Calculations on the H interstitial (H_i) in orthorhombic HgMg3O4 (space group Cmmm) (chemical potential limit: equilibrium with host decomposition phases) with r²SCAN with HSE06 band edges (remark: further charges may be stable) yield a midgap formation energy of 1.43 eV.
In the lab, BaRh2 (Fd-3m) shows a Debye temperature of 178 K (calorimetric, T³ term of the low-temperature heat capacity). With r2SCAN, we obtain for C15 Laves phase BaRh2 (remark: metallic, and in good metals electrons carry most of the heat) a Pugh's ductility index (B/G) of 3.38, a speed of sound (longitudinal) of 3.95 km/s, a transverse speed of sound of 1.82 km/s, a Debye sound velocity vD of 2.05 km/s, a Debye temperature (ΘD) of 224 K and a κL,min of 0.57 W m-1 K-1.
Calculations on monoclinic Ca2N2Ni (space group C2/m) with r2SCAN yield a mean bond length between the Ni site and its 3 nearest neighbours of 1.856 Å.
Calculations on Ba3V2S8 (space group I-43d) (temperature: 300, mass of: S, mass: 79.0) with Boltzmann equation in r²SCAN, with S's mass set to 79 yield an average lattice thermal conductivity at 300 K (BTE, r2SCAN) with the atomic mass of one element changed of 0.35 W m-1 K-1, a r2SCAN Boltzmann-transport lattice thermal conductivity κl along the best-conducting direction at 300 K after mass substitution on one element of 0.35 W m-1 K-1, a minimum over directions of the lattice thermal conductivity κl at 300 K from r2SCAN Boltzmann transport with mass substitution on one element of 0.35 W m-1 K-1, a κ_lat anisotropy ratio (max/min) at 300 K from the r2SCAN phonon BTE with mass substitution on a single element of 1.00, a mean phonon thermal conductivity of the isotopically pure crystal at 300 K from the Boltzmann transport equation in r2SCAN, with the mass of one element altered of 0.35 W m-1 K-1 and a mean fractional linewidth ⟨Γ/ω⟩ at T = 300 K from the phonon BTE (r2SCAN, one element assigned a different mass) of 4.39 %.
Calculations on Sr2La2Cr3MoO12 (space group C2/m) with a test of r²SCAN's magnetic order (no splitting calculated) (remark: not an altermagnet) yield a HSE06-calculated average altermagnetic (AM) splitting of opposite-spin bands of 0.000 eV.
Calculations on orthorhombic Cs2Pt3Se4 (space group Fmmm) with r²SCAN+rVV10 (remark: without LO-TO splitting) yield a highest Γ-point phonon frequency of 239 cm⁻¹.
Calculations on trigonal Al2Mg2SeTe4 (space group P-3m1) (uniaxial strain ∥ [1-100]: +1%) with vdW-DF2 yield a wavenumber of the lowest-lying optical phonon at the Brillouin zone centre (negative if imaginary) of -44.05 cm⁻¹.
Calculations on a defect pair of As incorporated on the Si sublattice and B incorporated on the Si sublattice (As_Si–B_Si) in alpha-quartz O2Si with PBE0 yield an Eb (As_Si (q = +1) + B_Si (q = 0) -> (As_Si-B_Si) (q = +1), positive means attraction) of 0.23 eV and an Eb (As_Si (q = +1) + B_Si (q = -1) -> (As_Si-B_Si) (q = 0), positive means attraction) of 1.42 eV.
With r2SCAN, we obtain for hexagonal Ag2Ba3InSr3 (space group P-62m) a bulk modulus under hydrostatic loading of 18.7 GPa.
With r2SCAN, we obtain for monoclinic Bi2F2O9Rb2Se3 (space group Cm) a largest component of the Pockels tensor of 24.1 pm/V, a largest product of the cubed refractive index and the Pockels coefficient of 159 pm/V and a max. EO figure of merit n³r/εr (εr parallel to the field) of 6.52 pm/V.
With r2SCAN, we obtain for monoclinic Na5O6Po (space group C2/m) an E_form of -1.39 eV atom⁻¹.
With HSE06, we obtain for a defect pair of Si incorporated on the As sublattice and Te incorporated on the As sublattice (Si_As–Te_As) in zinc-blende AsGa (space group F-43m) a total magnetisation (charge state 0) of 0 μB.
With r2SCAN, we obtain for rhombohedral CuN2P (space group R-3m) a bulk modulus K of 247 GPa.
With r2SCAN, we obtain for tetragonal H7Mg2Sm (space group P41212) an optical permittivity ε_opt of 5.77, an ε0 − ε∞ of 15.1, a refr. index of 2.40, a birefringence of 0.033, a reflectance in the transparent region below the gap of 0.170 and an αe of 13.2 Å³ per formula unit.
In the lab, TeZn (F-43m) shows an electronic permittivity of 7.4 and a refractive index of 2.79 (at 1000 nm, 298 K). With r²SCAN+D3(BJ)-ATM, we obtain for zinc-blende TeZn an average high-frequency dielectric constant of 7.831, a n∞ (orientational average) of 2.798 and a double refraction (ne − no) of 0.000.
With r2SCAN, we obtain for Ca4RhAg (space group C2/c) a mean Bader atomic volume of calcium of 19.2 Å^3, a mean Bader atomic volume of rhodium of 42.4 Å^3 and a mean Bader atomic volume of silver of 56.0 Å^3.
With r2SCAN, we obtain for rhombohedral C3Nb2Ti2 (space group R-3m) an E_form of -0.83 eV atom⁻¹.
Calculations on Ag2Au6Zn (space group P42/mnm) with r2SCAN yield a silver 4d density of states at the Fermi energy per eV per silver atom of 0.053, a gold 5d density of states at the Fermi energy per eV per gold atom of 0.081 and a zinc 3d density of states at the Fermi energy per eV per zinc atom of 0.004.
With r²SCAN+U shifted to the HSE06 gap, we obtain for monoclinic CoNa2O4Pd (space group P2/m) a n∞ of 2.35, an optical permittivity ε_opt of 5.52, a RI at 589 nm of 2.57, a Δn (long-wavelength limit) of 0.490, a birefringence at 589 nm of 0.750 and a lowest photon energy with direct absorption coefficient α_dir ≥ 1 μm⁻¹ of 2.43 eV.
With r2SCAN, we obtain for orthorhombic Hf3N2O3 (space group Cmc21) an a-axis electron effective mass of 0.80 m_0, an electron effective mass along b of 2.5 m_0 and a me* along c of 4.0 m_0.
Calculations on orthorhombic Sc4SeTe3 (space group Cmmm) (uniaxial strain ∥ [100]: -2.4%) with PET-MAD-S 1.6 (machine-learned potential) yield a strain energy of 3.160 meV/atom and an axial stress under uniaxial loading (tensile positive) of -1.746 GPa.
With an optimally tuned hybrid (PBE-based), we obtain for tetragonal Ba4Bi2O (space group I4mm) an optimally tuned αSR of 32.2 % and a spread of the Wannier function used for tuning of 4.91 Å².
With SG4, we obtain for orthorhombic Cd3Hg3Se2Te4 (space group C222) an atomic volume of 32.4 Å3/atom.
With r²SCAN with HSE06 band edges, we obtain for Zr incorporated on the Ho sublattice (Zr_Ho) in monoclinic Ho3PrS6 (space group P21/m) (2e (0.16, 0.25, 0.59), under optimal growth conditions for forming this defect) (remark: further charges may be stable) a formation energy at the VBM for charge state +1 of -1.52 eV and a formation energy at the VBM for charge state 0 of 0.23 eV.